{"formula": "Ca(HSeO4)2·H2O", "sg": "P21/c", "xc": "HSE06", "calculated band gap [eV]": 5.83}
{"formula": "BrF2Ni", "sg": "R-3m", "xc": "HSE06", "calculated band gap [eV]": 0.00}
{"formula": "Sr2CdSb2", "sg": "Cmc21", "xc": "PBEsol", "calculated band gap [eV]": 0.56}
{"formula": "Ir5Ta4Ti", "sg": "P4/mmm", "xc": "r2SCAN", "calculated band gap [eV]": 0.00}
{"formula": "Co2CuVZr2", "sg": "P21/m", "xc": "LDA", "calculated band gap [eV]": 0.00}
{"formula": "CrO6Ta2", "sg": "P-1", "xc": "r2SCAN+U", "calculated band gap [eV]": 0.40}
{"formula": "AgBi2Ca", "sg": "P4/nmm", "xc": "HSE06 with spin-orbit coupling", "calculated band gap [eV]": 0.00}
{"formula": "Mo3NbS3Se5", "sg": "P3m1", "case": "at 1 GPa", "xc": "rev-vdW-DF2", "calculated band gap [eV]": 0.00}
{"formula": "FrSSe2Sn", "sg": "P-1", "xc": "r2SCAN+rVV10", "calculated band gap [eV]": 1.49}
{"formula": "Mn2Sc6Zn", "sg": "Immm", "xc": "r2SCAN", "calculated band gap [eV]": 0.00}
{"formula": "CeCrOS2", "sg": "C2/m", "xc": "HSE06", "calculated band gap [eV]": 0.98}
{"formula": "BiTl3", "sg": "P63/mmc", "xc": "HSE06", "calculated band gap [eV]": 0.00}
{"formula": "N2PtY2", "sg": "I4/mmm", "xc": "HISS+SOC", "remark": "doubtful", "calculated band gap [eV]": 0.44}
{"formula": "Cs5F2O4Tc", "sg": "Amm2", "xc": "r2SCAN+rVV10", "calculated band gap [eV]": 1.19}
{"formula": "CoRh3Zn2", "sg": "P4/mmm", "xc": "HSE06", "calculated band gap [eV]": 0.00}
{"formula": "S4Se2TiZr2", "sg": "P3m1", "case": "uniaxial strain ε = +1% along [11-20]", "xc": "HSE06+D3", "calculated band gap [eV]": 0.75}
{"formula": "TlI-type SSn", "experiment": "SSn (orthorhombic, Pnma): band gap = 1.11 eV (single crystal, 77 K, indirect, optical absorption)", "xc": "HSE06 with spin-orbit coupling", "calculated band gap [eV]": 0.55}
{"formula": "FeKO3Yb", "sg": "Cmcm", "xc": "HSE06", "calculated band gap [eV]": 2.41}
{"formula": "CoIrMoW", "sg": "Pmmm", "xc": "HISS", "calculated band gap [eV]": 0.00}
{"formula": "AgSe", "sg": "C2/m", "xc": "r2SCAN", "calculated band gap [eV]": 0.00}
{"formula": "NdSe6Tl3Tm2", "sg": "C2/m", "xc": "HSE06", "remark": "4f levels left out", "calculated band gap [eV]": 1.70}
{"formula": "orthoenstatite-type GeMgO3", "case": "under biaxial strain of -2.25% in the (001) plane", "experiment": "unstrained GeMgO3 (Pbca): optical gap = 5.68 eV (polycrystal, 295 K, diffuse reflectance)", "xc": "rev-vdW-DF2", "calculated band gap [eV]": 3.27}
{"formula": "F6Ga2Zr", "sg": "C2/m", "xc": "r2SCAN+rVV10", "calculated band gap [eV]": 2.27}
{"formula": "Ba2Zn2BrF7", "sg": "P21/m", "xc": "TASK", "calculated band gap [eV]": 6.14}